{"compound": "cubic gallium(III) arsenide", "system": "external pressure of 6 GPa", "method": "PBEsol on HSE06 bands+SOC", "directionally averaged electron mobility at 300 K [cm² V⁻¹ s⁻¹]": 292.5, "Tr(μh)/3 at T = 300 K [cm² V⁻¹ s⁻¹]": 515.3, "lab value": "GaAs (F-43m) at ambient pressure: electron mobility 8500 cm²/(V s) (300 K, handbook's upper value for pure samples), hole mobility 400 cm²/(V s) (300 K, handbook's upper value for pure samples)"}
{"compound": "cubic boron arsenide", "space_group": "F-43m", "system": "+1.6% axial strain in the [001] direction", "method": "PBEsol on HSE06 bands+SOC", "directionally averaged electron mobility at 300 K [cm² V⁻¹ s⁻¹]": 1619, "electron mobility along the stress direction at 300 K [cm² V⁻¹ s⁻¹]": 2258, "average μe perpendicular to the stress direction at T = 300 K [cm² V⁻¹ s⁻¹]": 1299, "Tr(μh)/3 at T = 300 K [cm² V⁻¹ s⁻¹]": 4301, "μh along the stress axis at 300 K [cm² V⁻¹ s⁻¹]": 4460, "mean hole mobility transverse to the applied stress at 300 K [cm² V⁻¹ s⁻¹]": 4222}